| Crystal | Space group | System | Functional | Remark | Result | expt. |
|---|---|---|---|---|---|---|
| K2NaPaO4 | P2/m, No. 10 | - | r2SCAN | - | hole mass (at 10° from a) 3.4 m_e; hole mass (along b) 5.4 m_e; hole mass (at 10° from the normal to the ab plane) 15 m_e | - |
| BaSb | P-6m2, No. 187 | - | r²SCAN+rVV10 | - | highest phonon frequency 144 cm-1; highest longitudinal phonon frequency at gamma 144 cm-1; mean phonon frequency 86 cm-1; Debye temperature of the mean phonon frequency 165 K; widest phonon gap 0 cm-1; zero point energy 16.0 meV/atom | - |
| CsVN2 | Fd-3m, No. 227 | - | r2SCAN | - | mean phonon frequency (Cs) 76 cm-1; mean phonon frequency (V) 378 cm-1; mean phonon frequency (N) 434 cm-1 | - |
| Cd5SeS4 | Cmc21 | wavelength: 850, thickness: 600, diameter: 5, bias: 1.2, gap: HSE06, bands: hse06 | HSE06, with r²SCAN's spin-orbit correction | - | calculated band gap in the photodiode 2.04 eV | - |
| Fe3B7O14 | Cc | at 300 K | r²SCAN+U | - | frequency below which heat is carried (50%) 77 cm-1; frequency below which heat is carried (90%) 173 cm-1 | - |
| RbAlS3 | Cc, No. 9 | - | G0W0 with spin-orbit coupling | - | calculated band gap 4.8 eV | - |
| Ta2CrSi6 | C222, No. 21 | - | r2SCAN | metallic, and in good metals electrons carry most of the heat | bulk over shear modulus 1.18; longitudinal sound speed 6.97 km/s; transverse sound speed 4.39 km/s; mean sound speed 4.84 km/s; Debye temperature 602 K; minimum lattice thermal conductivity 1.5 W/(m K) | - |
| ordered ZnTe0.5Se0.5 | R3m, No. 160 | point defect F_Te | r²SCAN+rVV10 with HSE06 band edges | - | transition level above valence band (+1/-1) 1.23 eV; transition level below conduction band (+1/-1) 0.32 eV | - |
| MnFe3In3GaO12 | Cmcm, No. 63 | - | r²SCAN+U | - | formation energy -1.9 eV per atom | - |
| strontium disilicide | P4/nmm, No. 129 | - | r²SCAN+D3(BJ) | - | density of states within about 0.2 eV of the Fermi level 0.504 states/eV per atom | - |
| IrAg2Zn5 | I4/mmm, No. 139 | - | r2SCAN | - | unscreened plasma energy of free electrons 6.25 eV; least unscreened plasma energy over polarisations 4.69 eV; lowest plasmon 12.83 eV; plasmonic quality −ε1/ε2 at 633 nm 0.57; sunlight absorbed by an opaque piece 32 %; daylight through a 10 nm film 32 % | - |
| NaEuAlH6 | F-43m, No. 216 | - | r2SCAN | - | energy above hull 10 meV/atom; cohesive energy 2.70 eV/atom; density 3.57 g/cm³ | - |
| Mg5Zn2In4 | Pbam | - | r2SCAN | - | states at the Fermi level 0.36 per eV per atom | - |
| GaNb4Te6Se2 | Imm2, No. 44 | - | r²SCAN+rVV10 | - | net spin moment (with spin-orbit coupling) 0.99 μB per formula unit | - |
| TaNb5Ru4 | C2/m | - | r2SCAN | - | plasma frequency 4.00 eV; rms Fermi velocity 3.70 ×10⁵ m/s; resistivity times mean free path 13.1 ×10⁻¹⁶ Ω m²; lowest plasma frequency 3.58 eV; highest plasma frequency 4.50 eV; resistivity times mean free path along best axis 10.4 ×10⁻¹⁶ Ω m² | - |
| TaCo4Pd | F-43m | - | r2SCAN | - | colour CIELAB (L*) 79; colour CIELAB (a*) 4; colour CIELAB (b*) -2; colour CIELAB (C*) 4 | - |
| Cu2ZnAl | P-3m1, No. 164 | - | phonons alone in r²SCAN, at 300 K | - | mean free path of electrons at 300 K in r2SCAN 21.2 nm | - |
| AgCu3F7 | P-1, No. 2 | - | HSE06 | - | calculated band gap 3.4 eV | - |
| Na3Sb3O6(AsO4)2 | P21/c, No. 14 | - | r2SCAN | - | nearest neighbours (As–O) 1.64 Å; nearest neighbours (Sb–O) 1.94 Å; nearest neighbours (Na–O) 2.30 Å | - |
| Pd8Cu2Ag | C2/m, No. 12 | - | r2SCAN | - | mean Bader charge (Pd) -0.09 e; mean Bader charge (Cu) 0.28 e; mean Bader charge (Ag) 0.14 e | - |
| MgTe(10-10) [P63mc] on MoSe2(0001) [P63/mmc], coincidence cell 2 | - | - | r²SCAN+rVV10 with HSE06 band edges | - | valence offset (film less substrate) -0.428 eV; conduction offset (film less substrate) 1.28 eV | - |
| copper monotelluride | Fm-3m, No. 225 | - | r²SCAN+rVV10 | - | spin polarisation of the current, negative for the minority spin 0.00 %; root-mean-square Fermi velocity 9.84 10⁵ m/s; lowest plasma frequency of any direction 7.81 eV; resistivity times mean free path 8.2 10⁻¹⁶ Ω m²; resistivity times mean free path, along the best axis 8.2 10⁻¹⁶ Ω m²; resistivity times mean free path, along the worst axis 8.2 10⁻¹⁶ Ω m² | - |
| UAsTe | P4/nmm, No. 129 | - | r²SCAN+rVV10 | - | magnetisation 0.38 T; spin polarisation at Fermi level 81 % | UAsTe (I4/mmm): saturation moment per atom 0.43 μB (magnetization) |
| ordered Mg0.5Cd0.5Se | P-4m2, No. 115 | point defect F_Se, under the most favorable growth conditions for the defect | r²SCAN+rVV10 with HSE06 band edges | further charges may be stable | formation energy with Fermi level in mid gap 1.17 eV | - |